Calculated properties

Compound; Space group; Theory; Spin magnetization μ₀M [T]; lab value
Fe2Pt; Immm; r²SCAN+SOC; 1.87; -
FeCo2Pt9; P4/mmm; r²SCAN+SOC; 0.74; -
Mg2NbNi9; P4/mmm; r²SCAN+SOC; 0.18; -
Y2CoCu; Amm2; r²SCAN+SOC; 0.09; -
HfFePt2; P4/mmm; r²SCAN+SOC; 0.39; -
TlCrAsO6; C2; r²SCAN+SOC; 0.23; -
FeCo4Ge; C2/m; r²SCAN+SOC; 1.64; -
FeNiPt2; I4/mmm; r²SCAN+SOC; 1.06; -
MnGeTe4; P2/m; r²SCAN+SOC; 0.20; -
MnNi6Rh2; C2/m; r²SCAN+SOC; 1.06; -
Fe2Co3Zn; Cmmm; r²SCAN+SOC; 1.80; -
Mn4Fe2Ga3; P-3m1; r²SCAN+SOC; 1.81; -
HfFe3Zn9; C2/m; r²SCAN+SOC; 0.16; -
FeCoP; Pnma; r²SCAN+SOC; 0.77; -
TiNiRhPd; Pmmm; r²SCAN+SOC; 0.14; -
Hf2FeNi; P4/mmm; r²SCAN+SOC; 0.19; -
FeNi2; Immm; r²SCAN+SOC; 1.48; FeNi2 (alloy, Fm-3m): saturation moment per atom = 1.444 μB (2 K, SQUID)
Mn2Si; P-62m; r²SCAN+SOC; 1.78; -
C14 HfFe2; -; r²SCAN+SOC; 0.98; HfFe2 (MgCu2 type, Fd-3m): saturation moment per atom = 0.973 μB
MnNi2Cu; P4/mmm; r²SCAN+SOC; 1.23; -